Computed values

Within r2SCAN + SOC, electrons in LiSmGe (P-62m) (remark: The undoped crystal's own electrons and holes change the coefficient by 10 μV/K or more up to 10¹⁹ per cm³ at 300 K, up to 10²⁰ at 600 K and up to 10²⁰ at 900 K, and the second set's often at heavier doping and lower temperature too. Those values hang on the overlap, and on giving electrons and holes the same relaxation time. r2SCAN can close a real gap. In the DFT code and without spin-orbit coupling, HSE06 gives these bands no gap) is found to have a Seebeck coefficient (1e+18 cm⁻³ doping, 900 K) of -33 uV/K, a Seebeck coefficient (1e+19 cm⁻³ doping, 900 K) of -37 uV/K, a Seebeck coefficient (1e+20 cm⁻³ doping, 900 K) of -60 uV/K and a Seebeck coefficient (1e+21 cm⁻³ doping, 900 K) of -38 uV/K.
Y4Si3S12 (No. 14) was studied in r2SCAN meta-GGA, where its average Y Bader charge equals 2.07 e, its average Si Bader charge equals 2.73 e and its average S Bader charge equals -1.37 e.
Within r2SCAN meta-GGA, Li2SrGeTe4 (No. 121) is found to have a shear modulus G of 14 GPa and an E of 36 GPa.
Measurements on Ca2GeO4 (Pnma) find a volume of 14.46 Å³/atom (295 K, diffraction). Within rigid-ion Morse (force field), Ca2GeO4 (P21/c) is found to have a volume of 13.3 Å³/atom.